When hexagonal Zr2CAs in #194 is calculated with r²SCAN, the density of states at the Fermi level is 0.52 per eV per atom.
As measured, MoSe0.5S1.5 (alloy, P63/mmc) has an optical gap of 1.79 eV (1 layer, photoluminescence). We ran HSE on hexagonal ordered MoSe0.5S1.5 in #187 and found that its computed smallest valence-to-conduction band separation at the same k-point is 1.26 eV and its computed fundamental gap including spin–orbit effects is 1.22 eV.
When ZnAl2B6 in P63/mmc is calculated with r²SCAN, the formation energy is 0.1 eV atom⁻¹.
We ran r2SCAN+rVV10 on monoclinic C17H14BFN2O2 in #4 and found that its energy above the ground-state hull is 223 meV/atom, its atomisation energy per atom is 5.28 eV atom⁻¹ and its mass density is 1.46 g cm⁻³.
We ran r2SCAN+rVV10 on tetragonal Mg4P2IBr in #121 and found that its formation energy is -0.9 eV atom⁻¹.
When rhombohedral ZnIrF6 in #148 is calculated with r²SCAN (remark: without LO-TO splitting), the highest phonon wavenumber at q = 0 (without LO–TO splitting) is 637 cm⁻¹.
We ran r²SCAN on orthorhombic V5P2N in #55 and found that its plasma energy ħω_p is 1.88 eV, its Fermi-surface rms average of vF is 1.78 ×10⁵ m/s, its λ × ρ0 is 26.5 ×10⁻¹⁶ Ω m², its minimum plasma energy ħω_p is 1.54 eV, its largest intraband plasma frequency is 2.13 eV and its product of bulk resistivity and mean free path (ρ0λ) along the optimal axis is 20.7 ×10⁻¹⁶ Ω m².
We ran r2SCAN+rVV10 on monoclinic C4H4CdN4O6 in #14 and found that its average net Bader charge per Cd atom is 1.38 e, its average net Bader charge per C atom is 0.57 e, its average net Bader charge per O atom is -0.56 e, its average net Bader charge per N atom is -0.21 e and its average net Bader charge per H atom is 0.14 e.
We ran PET-OMat-S (machine-learned potential) on rhombohedral Ga7PAs5Sb in #160 and found that its formation energy is -0.3 eV atom⁻¹.
When rhombohedral KHI in #160 is calculated with r2SCAN+rVV10 shifted to the HSE06 gap, the threshold energy for direct absorption of 1 per micrometer is 5.49 eV, the computed energy difference ΔE (absorption onset minus band gap) is 0.00 eV, the threshold energy for direct absorption of 10 per micrometer is 5.81 eV, the α_dir(589 nm) is 0.00 per μm and the theoretical maximum power conversion efficiency of a 0.5 μm thick solar cell from direct absorption is 0.0 %.
Measurements on ZnSnAsP (alloy, I-42d) find a thermal conductivity of 2.3 W/(m K) (300 K, flash thermal diffusivity). We ran Boltzmann equation in r2SCAN+rVV10 on orthorhombic ZnSnAsP in #24 and found that its coherence fraction κC/(κP + κC) at 300 K from r2SCAN BTE calculations is 0.38 %, its ratio of κL in the most conductive direction to that in the least conductive at 300 K (Boltzmann transport, r²SCAN) is 1.11, its κ_lat along the lowest-conductivity axis (T = 300 K, BTE, r²SCAN) is 23.29 W/m-K, its r2SCAN+vdW average phonon linewidth-to-frequency ratio at 300 K is 0.9 % and its r2SCAN BTE lattice thermal conductivity at 300 K, averaged over x, y and z is 24.53 W/m-K.
We ran r²SCAN on orthorhombic CaSc2Cu4Si4 in #71 and found that its electric field gradient Vzz at Ca is 1.39 ×10²¹ V/m², its asymmetry parameter η of the Ca EFG tensor is 0.16, its magnitude of the Ca quadrupole coupling constant is 1.37 MHz, its highest pure quadrupole resonance frequency of calcium is 0.294 MHz, its electric field gradient Vzz at Sc is 2.12 ×10²¹ V/m² and its asymmetry parameter η of the Sc EFG tensor is 0.12.
When a (103)-oriented surface of tetragonal TmPd2Si2 in #139 (Pd-terminated, with Si beneath) is calculated with r²SCAN, the direction-averaged surface stress (tensile positive) is 1.2 N/m.
We ran r2SCAN+rVV10 on orthorhombic KTiNbO5 in #62 and found that its bulk modulus is 81 GPa.
When rhombohedral RaCo3V2O8(OH)2 in #166 is calculated with r2SCAN+U, the V/N is 12 Å3/atom.
When Se replacing P (SeP) in monoclinic LaSiP3 in #14 (site 4e at 0.32 0.71 0.74) is calculated with HSE (remark: further charges may be stable), the (0/+) defect level above the top of the valence band is 1.25 eV and the (0/+) defect level below the bottom of the conduction band is 0.02 eV.
When orthorhombic LaSn in #65 is calculated with r²SCAN, the real permittivity ε′ at 633 nm is -1.2 and the imaginary relative permittivity (2nk) at 633 nm is 25.
We ran HSE06+SOC on p-type transport in tetragonal CuAuAl2Te4 in #82 and found that its maximum power factor per unit relaxation time (PF/τ) for Seebeck magnitudes ≥ 100 μV/K at 600 K is 19 ×10¹⁰ W/(m K² s).
We ran r²SCAN on Ca2Ni3ZnSi4 in P-4m2 and found that its volume-normalised absorption cross-section of a small spherical particle in water over 400–700 nm is 26 μm²/μm³ and its volume-normalised absorption cross-section of a small spherical particle in water over 700–1350 nm is 5.9 μm²/μm³.
When rhombohedral ScIn(BO3)2 in #148 is calculated with HSE, the computed electronic band gap is 6.0 eV.
When ScHfPtCu in F-43m is calculated with r²SCAN, the number of electrons in occupied 3d states per Sc atom is 1.8, the Sc 3d-band center vs. EF (occupied states) is -2.68 eV, the number of electrons in occupied 5d states per Hf atom is 3.1, the Hf 5d-band center vs. EF (occupied states) is -2.80 eV, the number of electrons in occupied 5d states per Pt atom is 8.9 and the Pt 5d-band center vs. EF (occupied states) is -4.28 eV.
We ran HSE06+D3 on trigonal Ca2In2S5 in #164 (-1.6% biaxial strain in the (0001) plane) and found that its minimum optical phonon frequency ω_min at the Γ point (imaginary modes negative) is 27.31 cm⁻¹.
When monoclinic K2CeCu2S4 in #12 is calculated with r²SCAN, the hole effective mass along the b axis is 0.54 mₑ and the hole effective mass along the a axis is 20 mₑ.
We ran r2SCAN+rVV10 on Pt3RhTe8 in C2/m and found that its CIE L* is 82, its a* is -1, its CIELAB b* is -1 and its chroma in the CIE L*a*b* colour space is 2.
We ran HSE on CuMg2GaS4 in I-42m and found that its computed electronic band gap is 3.0 eV.
When rhombohedral KAsTe2 in #160 is calculated with r²SCAN, the mass density is 4.720 g cm⁻³, the ⟨dNN⟩ is 3.081 Å, the unit cell dimension a is 4.265 Å, the cell length c is 24.73 Å and the K-site bond length averaged over the 6 nearest neighbours is 3.534 Å.
When monoclinic K6U5V2O23 in #14 is calculated with r²SCAN, the average Bader volume per K atom is 20.2 Å3, the average Bader volume per U atom is 14.4 Å3, the average Bader volume per V atom is 7.8 Å3 and the average Bader volume per O atom is 16.9 Å3.
When orthorhombic SnPtS2Se2 in #44 is calculated with GGA-PBEsol, the V/N is 23 Å3/atom.
When a statistically disordered mixed crystal of BP0.108As0.892 in #216 is calculated with HSE, the computed fundamental gap including spin–orbit effects is 1.78 eV and the computed band-gap bowing is 0.13 eV.
When orthorhombic La3IrAg2 in #65 is calculated with r²SCAN, the CIE L* is 77, the a* is -3, the CIELAB b* is 1 and the chroma in the CIE L*a*b* colour space is 3.
When tetragonal BaCa2Mg2 in #127 is calculated with r²SCAN, the CIE L* is 81, the a* is -1, the CIELAB b* is 8 and the chroma in the CIE L*a*b* colour space is 8.
We ran HSE on tetragonal In3WTe2 in #139 and found that its minimum optical phonon frequency ω_min at the Γ point (imaginary modes negative) is -29.43 cm⁻¹.